{"formula": "barium niobium rhodium arsenide BaNbRhAs₂", "sg": "I4̄m2", "xc": "r2SCAN meta-GGA", "worst-axis resistivity scaling figure of merit ρ_0 × λ [×10⁻¹⁶ Ω m²]": 58.3}
{"formula": "Ba3Au3Zn8", "sg": "Immm", "xc": "r2SCAN meta-GGA", "5d-projected local density of states at the Fermi level per eV per barium atom": 0.80, "5d-projected local density of states at the Fermi level per eV per gold atom": 0.057, "3d-projected local density of states at the Fermi level per eV per zinc atom": 0.007}
{"formula": "Si(100) covered by Sr₂Sn(001)", "xc": "r²SCAN+rVV10", "interface separation energy [J/m²]": 1.58, "shortest distance across the interface [angstrom]": 2.70, "interface dipole Δ [eV]": -1.98}
{"formula": "Sr-La-Ir compound Sr₂LaIr₉", "sg": "R3̄m", "xc": "r2SCAN meta-GGA", "hyperbolic spectral bandwidth Δ(ħω) [eV]": 0.00, "average interband ε₂ between 800 and 2500 nm": 60}
{"formula": "CuGeAsS(101̄)", "sg": "Cc", "xc": "r2SCAN meta-GGA", "remark": "may be polar", "surface energy [J/m²]": 0.52}
{"formula": "RhSbS", "sg": "Pmn2₁", "xc": "r2SCAN meta-GGA", "distance to the convex hull [meV atom⁻¹]": 24, "cohesive energy (E_coh) [eV/atom]": 4.30, "density [g/cm³]": 7.37, "ΔH_f (incl. SOC) [eV/atom]": -0.647, "lab value": "RhSbS (pyrite type, P213): density = 7.79 g/cm³ (298 K, ordered, X-ray density)"}
{"formula": "Ag₃Sn(001) covered by Ni₃Si(100)", "xc": "r²SCAN+rVV10", "interface separation energy [J/m²]": 3.22, "shortest distance across the interface [angstrom]": 2.45, "ΔΦ (Ni₃Si relative to Ag₃Sn) [eV]": 0.607}
{"formula": "amorphous Zr₀.₅₁Ti₀.₃₉Hf₀.₁Ox", "xc": "r²SCAN+rVV10", "remark": "a learned potential made the glass", "c_v (harmonic, 100 K) [kJ/(kg K)]": 0.179, "c_v (harmonic, 150 K) [kJ/(kg K)]": 0.287, "c_v (harmonic, 200 K) [kJ/(kg K)]": 0.373, "c_v (harmonic, 250 K) [kJ/(kg K)]": 0.437, "c_v (harmonic, 300 K) [kJ/(kg K)]": 0.483, "c_v (harmonic, 400 K) [kJ/(kg K)]": 0.543}
{"formula": "KNaCuP₂O₇", "sg": "P2₁/c", "xc": "r2SCAN meta-GGA", "B/G ratio": 1.89, "longitudinal acoustic velocity [km/s]": 4.90, "speed of sound (transverse waves) [km/s]": 2.73, "average speed of sound [km/s]": 3.04, "Debye temperature (Θ_D) [K]": 378, "amorphous limit of the lattice thermal conductivity [W m-1 K-1]": 1.0}
{"formula": "CaGeN₂(001) on Ga₂AsP(001) [zincblende (100)]", "xc": "r²SCAN+rVV10 with HSE06 band edges", "valence band offset of CaGeN₂ with respect to Ga₂AsP [eV]": -1.21, "conduction band offset of CaGeN₂ with respect to Ga₂AsP [eV]": 1.04}
{"formula": "Sc-Co-Ga compound Sc₃Co₇Ga₂", "sg": "C2/m", "xc": "GGA-PBEsol", "unit-cell parameter a [angstrom]": 8.498, "b-axis lattice constant [angstrom]": 4.906, "lattice constant c [angstrom]": 8.092}
{"formula": "lithium uranium plutonium bromide Li₂UPuBr₈", "sg": "P2/m", "xc": "r²SCAN+U shifted to the HSE06 gap", "refractive index for 589 nm light polarised parallel to the b-axis": 1.80, "principal refractive index at 589 nm (41° from a)": 1.82, "RI at 589 nm (44° from the c axis)": 1.90}
{"formula": "Ca-Mg-Ag compound CaMg₉Ag₃", "sg": "C2/m", "xc": "r2SCAN meta-GGA", "3d-projected local density of states at the Fermi level per eV per calcium atom": 1.13, "4d-projected local density of states at the Fermi level per eV per silver atom": 0.036}
{"formula": "La-Pd-Ga compound LaPdGa₂", "sg": "Cmmm", "xc": "r2SCAN meta-GGA", "volume per atom [Å3/atom]": 21.4}
{"formula": "W-Rh-Pd compound WRh₂Pd₄", "sg": "C2/m", "xc": "r2SCAN meta-GGA", "electric field gradient V_zz at W [×10²¹ V/m²]": 7.31, "W-site field-gradient asymmetry parameter": 0.32, "electric field gradient V_zz at Rh [×10²¹ V/m²]": -2.33, "Rh-site field-gradient asymmetry parameter": 0.37}
{"formula": "Ti4Fe2Ga5", "sg": "P2/m", "xc": "r2SCAN meta-GGA", "mean-field ordering temperature [K]": 502, "Weiss temperature [K]": 502, "energy width of the spin-wave spectrum [meV]": 348}
{"formula": "Zn2SnSiN4", "sg": "Pmn21", "case": "Li on Zn's site, in equilibrium with the phases into which the crystal would decompose", "xc": "r²SCAN with HSE06 band edges", "remark": "further charges may be stable", "defect formation energy at the valence band maximum (q = +1) [eV]": 2.68, "defect formation energy at the valence band maximum (q = 0) [eV]": 2.11, "defect formation energy at the valence band maximum (q = -1) [eV]": 2.55}
{"formula": "yttrium rhodium copper silicide Y₂Rh₃CuSi₄", "sg": "P4̄m2", "xc": "r2SCAN meta-GGA", "Fermi-level density of states [per eV per atom]": 0.51}
{"formula": "Sr-Mg-Pt-Al compound Sr₂MgPt₂Al", "sg": "Ibam", "xc": "r2SCAN meta-GGA", "reflectance dip wavelength [nm]": 410, "dip reflectance [%]": 36}
{"formula": "barium gadolinium gold sulfide BaGdAuS₃", "sg": "Cmcm", "xc": "r2SCAN meta-GGA", "electric field gradient V_zz at Ba [×10²¹ V/m²]": -2.24, "Ba-site field-gradient asymmetry parameter": 0.20, "unsigned quadrupole coupling constant (QCC) of Ba [MHz]": 12.8, "position of the highest-frequency peak in the barium NQR spectrum [MHz]": 6.43, "electric field gradient V_zz at Gd [×10²¹ V/m²]": 6.06, "Gd-site field-gradient asymmetry parameter": 0.13}
{"formula": "barium yttrium indium selenide Ba₂YInSe₅", "sg": "Cmc2₁", "xc": "r²SCAN+rVV10", "P_sp [μC/cm2]": 27.8, "switching energy barrier ΔE (upper limit) [meV atom⁻¹]": 153, "upper bound to the double-well depth of the polar distortion [meV atom⁻¹]": 153, "upper bound on the ideal switching field [MV/cm]": 71.3, "energy of the nonpolar reference structure relative to the polar phase [meV atom⁻¹]": 153}
{"formula": "RbAcSeTe", "sg": "R3m", "xc": "r²SCAN+D3(BJ)", "harmonic mean of the directional hole effective masses [mₑ]": 0.618}
{"formula": "Co-Rh-Al compound CoRh₄Al₅", "sg": "P4/mmm", "xc": "r2SCAN meta-GGA", "worst-axis resistivity scaling figure of merit ρ_0 × λ [×10⁻¹⁶ Ω m²]": 28.9, "spin polarization P of the electric current [%]": 10}
{"formula": "Y3MgAlS7", "sg": "P63", "xc": "r2SCAN meta-GGA", "highest LO frequency of the IR-active modes [cm^-1]": 499}
{"formula": "Ti5Mn4Fe", "sg": "P4/mmm", "xc": "r2SCAN meta-GGA", "remark": "metallic, and in good metals electrons carry most of the heat", "B/G ratio": 1.08, "longitudinal acoustic velocity [km/s]": 4.92, "speed of sound (transverse waves) [km/s]": 3.17, "average speed of sound [km/s]": 3.48, "Debye temperature (Θ_D) [K]": 433, "amorphous limit of the lattice thermal conductivity [W m-1 K-1]": 1.1}
{"formula": "Y-Zr-Rh-Cu compound YZrRhCu", "sg": "F4̄3m", "xc": "r2SCAN meta-GGA", "interband contribution to ε_2 at 0.5 eV": 100, "interband contribution to ε_2 at 0.75 eV": 60, "interband contribution to ε_2 at 1 eV": 29, "interband contribution to ε_2 at 1.25 eV": 15, "interband contribution to ε_2 at 1.5 eV": 11, "interband contribution to ε_2 at 2 eV": 12}
{"formula": "niobium nickel arsenide NbNi₇As₂", "sg": "I4/mmm", "xc": "r2SCAN meta-GGA", "magnetization [T]": 0.092, "spin polarization P at the Fermi energy [%]": 28}
{"formula": "gudmundite (FeSbS)", "case": "Sb-site vacancy, growth conditions giving the lowest defect formation energy", "xc": "r²SCAN with HSE06 band edges", "remark": "further charges may be stable", "defect formation energy at the valence band maximum (q = +2) [eV]": 0.85, "defect formation energy at the valence band maximum (q = 0) [eV]": 1.90, "defect formation energy at the valence band maximum (q = -1) [eV]": 2.55, "defect formation energy at the valence band maximum (q = -2) [eV]": 3.43, "defect formation energy at the valence band maximum (q = -3) [eV]": 4.75}
{"formula": "CuSeO₃", "sg": "C2/m", "xc": "r²SCAN+U+rVV10", "maximum spin moment within an atomic sphere [Bohr magnetons]": 0.70, "lab value": "CuSeO3 (monoclinic, P21/c): ordered moment = 0.46 μB (for Cu, 1.5 K, neutron diffraction)"}
{"formula": "indium niobium oxide InNb₃O₉", "sg": "P2₁", "case": "(102̄) facet, terminated by 2 O over 2 O and O", "xc": "r2SCAN meta-GGA", "surface energy [J/m²]": 0.73}
{"formula": "fluorite-type MgF2", "sg": "Fm-3m", "xc": "HSE06+BSE", "binding energy of the first direct exciton [eV]": 1.361, "lowest optically allowed excitonic transition energy [eV]": 8.031, "n_BSE(589 nm)": 1.472, "lab value": "MgF2 (P42/mnm): refractive index = 1.378 (293 K)"}
{"formula": "Sr-Zn-Sn compound SrZnSn₃", "sg": "I4mm", "xc": "r2SCAN meta-GGA", "remark": "without LO-TO splitting", "top zone-centre optical mode [cm^-1]": 179}